Within hybrid DFT (HSE06), Ca2PdScO6 in P21/c is found to have a calculated minimum vertical gap between the valence and conduction bands of 0.36 eV. Within hybrid DFT (HSE06), orthorhombic BaSi2 is found to have a calculated minimum vertical gap between the valence and conduction bands of 1.41 eV and a bandgap calculated with spin–orbit coupling (SOC) of 1.28 eV. Experimentally, it has a band gap of 1.3 eV (orthorhombic, BaSi2 type, 300 K, indirect; one of two listed values). Experimentally, BaSi2 (Pnma) has a smallest direct gap of 1.39 eV (film, 500 nm, 295 K, direct absorption edge from photocurrent spectrum). Within hybrid DFT (HSE06), HfSe2S in P21/m is found to have a calculated minimum vertical gap between the valence and conduction bands of 1.28 eV, a bandgap calculated with spin–orbit coupling (SOC) of 1.03 eV and a calculated direct band gap with SOC of 1.22 eV. NaSrCaGeN3 in C2/m was studied in r2SCANh, where its calculated minimum vertical gap between the valence and conduction bands equals 3.15 eV, its mass per unit volume equals 4.24 g cm⁻³ and its decomposition energy ΔEd (compound minus competing phases) equals -1 meV atom⁻¹.